| crystal | space group | experiment | functional | result |
|---|---|---|---|---|
| BiTeI | P3m1 | density 6.91 g/cm³, formation enthalpy -82.58 kJ/mol (298 K, EMF data of Aliev and Babanly 2008) | r²SCAN+rVV10 | E$_{hull}$ 0.0 meV/atom; E$_{coh}$ 2.58 eV/atom; density 6.68 g/cm3; E$_{form}$ (SOC) -0.335 eV/atom |
| Ba$_{5}$Rh$_{2}$Au | No. 140 | - | DFT-r2SCAN | Re ε$_{r}$ at 633 nm wavelength -1.3; Im(ε) at 633 nm 17 |
| ordered CrSn$_{0.5}$Ge$_{0.5}$O$_{4}$ | No. 12 | - | r²SCAN+U | K/G 1.88; longitudinal acoustic velocity 8.08 km/s; transverse sound velocity 4.51 km/s; average acoustic velocity 5.02 km/s; Debye temperature θ$_{D}$ 690 K; lower limit of lattice thermal conductivity 2.0 W/m-K |
| La6N5F | C2/m | - | DFT-r2SCAN | CIELAB lightness 43; CIE a* -8; b* -12; C* 14 |
| Fm-3m K2SiF6(111) on P-3m1 Ba5Nb4O15(0001) | - | - | r²SCAN+rVV10 | ideal work of separation (W$_{sep}$) 0.822 J m⁻²; d$_{min}$ (film–substrate) 2.78 Å; dipole potential step across the interface 0.840 eV |
| SrGaGe | No. 194 | - | DFT-r2SCAN | Sr-projected mean phonon frequency 111 1/cm; Ga-projected mean phonon frequency 139 1/cm; Ge-projected mean phonon frequency 145 1/cm |
| Ca$_{2}$Ir$_{4}$AlGe$_{3}$ | No. 115 | - | DFT-r2SCAN | hyperbolic bandwidth 0.00 eV; average imaginary part of the interband relative permittivity (800–2500 nm) 37 |
| Rb$_{2}$Ag$_{4}$S$_{3}$ | No. 12 | - | DFT-r2SCAN | average QTAIM charge of Rb 0.80 e; average QTAIM charge of Ag 0.31 e; average QTAIM charge of S -0.94 e |
| La$_{4}$NiAl$_{3}$O$_{12}$ | No. 139 | - | r²SCAN+U | mean atoms-in-molecules (AIM) basin volume for La 16.7 Å^3; mean atoms-in-molecules (AIM) basin volume for Ni 6.8 Å^3; mean atoms-in-molecules (AIM) basin volume for Al 3.0 Å^3; mean atoms-in-molecules (AIM) basin volume for O 11.4 Å^3 |
| BaSi$_{6}$ON$_{8}$ | No. 44 | - | DFT-r2SCAN | maximum longitudinal piezoelectric stress coefficient 0.94 C/m²; maximum longitudinal piezoelectric coefficient d$_{33}$* 3.4 pC/N; largest shear piezoelectric strain coefficient 6.8 pC/N; absolute value of the hydrostatic piezoelectric charge coefficient 2.7 pC/N; maximum g$_{33}$ over all directions 32.3 mV m/N; maximum k_t² 2.4 % |
| In$_{7}$IrVO$_{8}$ | No. 216 | - | r²SCAN+U and HSE06 | maximum longitudinal piezoelectric stress coefficient 0.47 C/m²; maximum longitudinal piezoelectric coefficient d$_{33}$* 6.5 pC/N; largest shear piezoelectric strain coefficient 11.3 pC/N; absolute value of the hydrostatic piezoelectric charge coefficient 0.0 pC/N; maximum g$_{33}$ over all directions 39.8 mV m/N; maximum k_t² 0.8 % |
| CaCo$_{4}$Sn$_{6}$ | No. 121 | - | DFT-r2SCAN | density of electronic states at ε$_{F}$ 0.42 per eV per atom |
| Y$_{5}$Cu$_{3}$ | No. 2 | - | DFT-r2SCAN | bare plasma frequency ω$_{pl}$ 1.51 eV; rms Fermi velocity ⟨v_F²⟩^(1/2) 1.49 ×10⁵ m/s; resistivity–mean free path product (ρλ) 35.1 ×10⁻¹⁶ Ω m²; ħω_p,min 1.36 eV; largest intraband plasma frequency 1.68 eV; ρ × λ (best axis) 29.2 ×10⁻¹⁶ Ω m² |
| Ba2CoNbO6 | I4/mmm | - | r²SCAN+U | number of 5p electrons per barium atom in filled states 5.9; Ba 5p-band center vs. VBM (occupied states) -10.21 eV; number of 3d electrons per cobalt atom in filled states 6.8; Co 3d-band center vs. VBM (occupied states) -4.69 eV; number of 4d electrons per niobium atom in filled states 2.6; Nb 4d-band center vs. VBM (occupied states) -3.35 eV |
| Zr$_{3}$NbS$_{8}$ | No. 166 | - | r²SCAN+rVV10 | calculated bandgap 0.0 eV |
| pyrite-type manganese ditelluride | - | - | r²SCAN+rVV10 | K/G 1.52; longitudinal acoustic velocity 3.62 km/s; transverse sound velocity 2.15 km/s; average acoustic velocity 2.38 km/s; Debye temperature θ$_{D}$ 235 K; lower limit of lattice thermal conductivity 0.49 W/m-K |